DFT results

[HSE06 hybrid DFT] RbNpCl6 (space group P-31c): theoretical smallest direct gap = 2.73 eV
[r²SCAN+U] triclinic CsSn₂VF₈ (space group P-1, #2): effective mass of holes in a direction inclined at 14° to [110] = 6.8 m₀, effective mass of holes in a direction inclined at 19° to [1−10] = 17 m₀
[r²SCAN+rVV10] monoclinic C₁₁H₈FN₃O (space group Pc, #7): average volume per atom = 9.4 Å³/atom [experiment: volume = 9.96 Å³/atom (173 K, diffraction)]
[HSE06 hybrid DFT] diamond cubic Si (space group Fd-3m), N on Si's site next to interstitial Ni: binding energy of the complex (Fermi energy at the valence band edge, > 0 is attractive) = 0.33 eV
[r2SCAN meta-GGA] orthorhombic BaHf₂CuP₄ (space group Cmcm, #63): orbital-resolved DOS at EF for Ba 5d (eV⁻¹ per Ba atom) = 0.15, orbital-resolved DOS at EF for Hf 5d (eV⁻¹ per Hf atom) = 0.22, orbital-resolved DOS at EF for Cu 3d (eV⁻¹ per Cu atom) = 0.29, orbital-resolved DOS at EF for P 3p (eV⁻¹ per P atom) = 0.36
[r2SCAN meta-GGA] orthorhombic LaCrOS₂ (space group Pnma, #62): mean CLTE (1000 K) = 10.9 ×10⁻⁶ K⁻¹, mean CLTE (1300 K) = 11.0 ×10⁻⁶ K⁻¹
[r2SCAN meta-GGA] orthorhombic CdZn₃STe₃ (space group Amm2, #38): orientationally averaged effective hole mass (harmonic average) = 0.258 m₀
[HSE06 hybrid DFT] hexagonal CsY₂InS₄ (space group P-6m2, #187): theoretical band-gap energy = 2.22 eV
[r2SCAN meta-GGA] rhombohedral PdAu₂In₄ (space group R-3m, #166): theoretical band-gap energy = 0.00 eV
[G₀W₀@r²SCAN (with r²SCAN's spin-orbit coupling added)] orthorhombic Li₃W₂N₅ (space group Cmc2₁, #36): theoretical spin-orbit-corrected G0W0 minimum direct gap = 3.36 eV, theoretical G0W0+SOC direct–fundamental gap difference = 0.27 eV
[r2SCAN meta-GGA] BaCu3O4 (space group Cmmm): ω_max = 614 cm⁻¹, maximum ωLO(Γ) = 613 cm⁻¹, average phonon frequency ⟨ω⟩ = 284 cm⁻¹, ΘD from the first moment of the phonon DOS = 545 K, maximum phonon gap = 37 cm⁻¹, E_ZPE = 52.8 meV/atom
[HSE06 hybrid DFT] orthorhombic Ag₅PO₄F₂ (space group Amm2, #38): a-axis length = 6.810 Å, lattice parameter b = 9.184 Å, c-axis lattice parameter = 5.582 Å, volumetric mass density = 6.395 g/cc, average nearest-neighbor distance = 1.994 Å, smallest first-neighbour distance of fluorine = 2.324 Å
[r²SCAN with spin–orbit coupling] La2ZnSnS5 (space group Cmc21), electrons (remark: The undoped crystal's own electrons and holes change the coefficient by 10 μV/K or more up to 10¹⁹ per cm³ at 900 K, and the second set's often at heavier doping and lower temperature too. Those values hang on the gap, and on giving electrons and holes the same relaxation time. r2SCAN usually makes a gap too narrow. HSE06 gives these bands a gap of 1.09 eV): absolute Seebeck coefficient S(T = 600 K) at doping level N = 1e+18 cm⁻³ = -592 uV/K, absolute Seebeck coefficient S(T = 600 K) at doping level N = 1e+19 cm⁻³ = -400 uV/K, absolute Seebeck coefficient S(T = 600 K) at doping level N = 1e+20 cm⁻³ = -208 uV/K, absolute Seebeck coefficient S(T = 600 K) at doping level N = 1e+21 cm⁻³ = -48 uV/K
[r²SCAN+rVV10] CuPt-ordered Ga₂AsP (space group R3m, #160): max. principal κL (300 K, BTE, r2SCAN) = 44.26 W/(m K)
[r²SCAN with spin–orbit coupling] orthorhombic LaCoRu₂B₂ (space group Cmmm, #65): orbital magnetic moment of cobalt with spins along c = 0.032 Bohr magnetons
[r2SCAN meta-GGA] AlB2-type yttrium diboride (space group P6/mmm, #191), neutral B monovacancy (V(B)), in the boron-rich limit: E_form = 2.41 eV